Lu2O5C in Cmcm by r²SCAN → density 7.98 g/cm³, energy above competing phases -6 meV/atom, cohesive energy 6.81 eV/atom
AuLi3S2 in P42/mcm by HSE → calculated band gap 2.73 eV
BaN6 in P63/m, wavelength: 800, thickness: 10 by GGA-PBEsol → least plasma energy over polarisations 0.84 eV, ratio of the second-greatest to the greatest of the three principal plasma energies 0.46, width of the clear window above the lowest plasmon 0.04 eV, reflectance at 800 nm 24 %, plasmonic quality −ε1/ε2 at 800 nm 0.00, lightness L* 89
Al3Ni2 in P-3m1, using the Pt2Al3 cell parameters by GGA-PBEsol → phonon-limited resistivity at 300 K 8.6 μΩ cm
FeCuBaS3 in Ama2, transition: Néel by r2SCAN fit to orders, mean field → mean-field Néel temperature by the fit to orders 1588 K
Tl2O in P-3m1 by vdW-DF-cx → magnetic moment 0.00 μB per atom
AgK2As in Cmcm by GGA-PBE → density 3.51 g/cm³, energy above competing phases -34 meV/atom, cohesive energy 2.22 eV/atom
hcp Zn in P63/mmc by GGA-PBEsol (remark: doubtful) → mean distance to the nearest neighbour 2.621 Å, mean distance from the Zn site to its 12 nearest neighbours 2.721 Å
Co4CaAs3 in P4/mmm by r²SCAN → bulk modulus 104 GPa
BeZnP2Se6 in R3 by r2SCAN+rVV10 → density-of-states mass of the electrons 0.40 mₑ, electron mass in the lightest direction 0.21 mₑ, electron mass in the heaviest direction 1.72 mₑ, electrons' distance to the next band at their edge 0.76 eV, density-of-states mass of the holes 3.77 mₑ, hole mass in the lightest direction 0.59 mₑ
NbPbS2 in P-6m2 by isotropic Eliashberg theory in PBEsol, with spin-orbit coupling → superconducting temperature by isotropic Eliashberg theory, with spin-orbit coupling 0.4 K
BiScSe2Te in R3m, sheet, 1 layer by MACE-MPA-0+D3(BJ) (machine-learned potential) → cleavage energy 0.49 J/m²
SnAlCaH in P3m1 by r2SCAN+rVV10, averaged at 300 K → mean hole mass 0.23 mₑ
AlPBr4Cl4 in P-4m2 by r2SCAN+D4 → calculated band gap 2.24 eV
Pt2GeSi in P4mm by GGA-PBEsol → Drude plasma energy (along c) 4.428 eV, resistivity times mean free path, ρλ (mean over directions) 21.73 10⁻¹⁶ Ω m², resistivity times mean free path, ρλ (in the basal plane) 21.75 10⁻¹⁶ Ω m², resistivity times mean free path, ρλ (along c) 21.69 10⁻¹⁶ Ω m², Poisson's ratio (Hill average) 0.332, longitudinal speed of sound in a polycrystal 4.510 km/s
brannerite-type Ti2ThO6 by r²SCAN → magnetic moment 0.00 μB per atom
antifluorite Mg2Sn in Fm-3m, at 1.5 GPa by GGA-PBEsol → Poisson's ratio (Hill average) 0.248, longitudinal speed of sound in a polycrystal 4.931 km/s, transverse speed of sound in a polycrystal 2.854 km/s, elastic Debye temperature 323.8 K; vs lab value: Mg2Sn (Fm-3m) at ambient pressure: Debye temperature = 240 K
alpha-GeTe, P = 3 GPa by r²SCAN → lattice constant a 4.129 Å, lattice constant c 10.50 Å, density 6.436 g/cm³, mean distance to the nearest neighbour 2.799 Å, shortest distance from Ge to its first shell of neighbours 2.799 Å, longest distance from Ge to its first shell of neighbours 3.132 Å; vs lab value: GeTe (R3m) at ambient pressure: a = 4.163 Å (powder X-ray diffraction), density = 6.14 g/cm³
K2MnSe2 in Ibam by r²SCAN → density 3.22 g/cm³, energy above competing phases -39 meV/atom, cohesive energy 3.30 eV/atom
AlInP2 in P-4m2 by GLLB-SC → electron effective mass 0.31 electron masses
Ba4Se3O in Pm-3m by HSE06@PBE → calculated band gap 2.70 eV
BeCl2 in P3121 by DFT-LDA (remark: doubtful) → hole mass (harmonic mean over directions) 4.283 m_e
AuPt3BaK in R3m by r²SCAN → magnetic moment 0.00 μB per atom
InNa5O4 in Pmmn by r²SCAN → magnetic moment 0.00 μB per atom
Ti2CrTe4 in C2/m by r2SCAN+rVV10 → volume 24.8 Å³ per atom
PtLi2H4 in P4/mmm by r2SCAN+rVV10 → magnetic moment 0.00 μB per atom
Pd2PtFe in F-43m by EAM (force field) → lowest optical phonon at the zone centre (negative if imaginary) 125.2 cm⁻¹
RbCuSe2 in P4/mbm by r²SCAN → density 4.52 g/cm³, energy above competing phases 36 meV/atom
MoU2 in Fmmm by r²SCAN → volume 18.8 Å³ per atom
LiLuPtGe in F-43m by GGA-PBE → density 11.08 g/cm³, energy above competing phases 45 meV/atom, cohesive energy 4.59 eV/atom, states at Fermi level 0.01 per eV per atom
1T-LiTiS2 in P-3m1, -0.8% biaxial strain in the (11-20) plane by GGA-PBEsol → phonon-limited resistivity at 300 K 74.5 μΩ cm
Ru3Cu in P-6m2 by MACE-MPA-0 (machine-learned potential) → elastic constant C44 96.91 GPa, Poisson's ratio (Hill average) 0.292, longitudinal speed of sound in a polycrystal 6.111 km/s, transverse speed of sound in a polycrystal 3.312 km/s, elastic Debye temperature 461.6 K